crystal	space group	system	measured	theory	result
RhSbSe	Pca21	-	-	HSE	calculated E_gap 1.17 eV
Rb3WO3F3	R3, No. 146	-	-	r²SCAN	theoretical density 4.76 g/cc; decomposition energy ΔEd (compound minus competing phases) -39 meV atom⁻¹; cohesive energy Ec 4.88 eV atom⁻¹
TiSe2	-	sheet, two layers, turned 180°, Se over Ti	-	PBE+D3(BJ)	binding energy per unit area between the two layers 0.466 J/m^2
InSc2N3	P3m1	-	-	GGA-PBEsol	theoretical density 4.667 g/cc; ⟨dNN⟩ 2.100 Å; unit cell dimension a 3.471 Å; lattice parameter c 8.416 Å; Sc-site bond length averaged over the 4 nearest neighbours 2.101 Å
La2IrPtAs2	P-3m1, No. 164	-	-	r²SCAN	average volume per atom 22.4 Å3/atom
GaBr2O4(ClO2)	C2, No. 5	-	-	r²SCAN	net magnetic moment μ 0.00 μB/atom
C3H7O3Br	P1	-	-	r²SCAN+D4	theoretical density 1.81 g/cc; decomposition energy ΔEd (compound minus competing phases) 295 meV atom⁻¹
fluorite cadmium(II) fluoride	Fm-3m, No. 225	-0.8% biaxial strain in the (001) plane	unstrained CdF2 (Fm-3m): thermal conductivity = 4.4 W/(m K) (300 K, steady-state longitudinal heat flow), thermal conductivity = 4.3 W/(m K) (300 K)	GGA-PBEsol	softest optical mode frequency at q = 0 (negative if unstable) 223.4 1/cm; mean κ_lat (T = 300 K) 4.371 W/(m·K); lattice thermal conductivity perpendicular to the c axis at room temperature 4.373 W/(m·K); c-axis lattice thermal conductivity at room temperature 4.366 W/(m·K); orientation-averaged phonon thermal conductivity at room temperature for isotopically pure material 4.384 W/(m·K)
SnGeO4	Cmmm, No. 65	-	-	HSE	average volume per atom 10.6 Å3/atom
TaTiC	R3m, No. 160	on the lattice of ZrTiC	-	r²SCAN	near-Fermi-level density of states (DOS, window half-width ≈ 0.2 eV) 0.697 states/eV per atom; mean Fermi velocity ⟨vF⟩ 3.663 10⁵ m/s
calcite-type lutetium borate	-	-	LuBO3 (phase not stated): density = 6.9 g/cm³	GGA-PBE	theoretical density 6.70 g/cc; cohesive energy Ec 7.01 eV atom⁻¹
mullite-type Bi2Al4O9	-	temperature: 300, bands: hse06, carriers: holes, doping: 19	-	phonons at Γ and the response to a field (r²SCAN)	static dielectric constant used in AMSET 12.8; polar phonon effective energy ħω_eff 55 meV
WHf4C5	R-3m	-	-	SevenNet-0 (machine-learned potential)	softest optical mode frequency at q = 0 (negative if unstable) 56.91 1/cm
Ba2MgCl4I2	I4/mmm, No. 139	-	-	LDA	me* 0.41 m_e
BaSi6N8	Imm2, No. 44	-	-	r²SCAN	enthalpy of formation -1.32 eV atom⁻¹
magnesium thioaluminate (MgAl2S4)	Pc, No. 7	-	MgAl2S4 (Pnma): volume = 19.10 Å³/atom (diffraction)	r²SCANh	average volume per atom 22.2 Å3/atom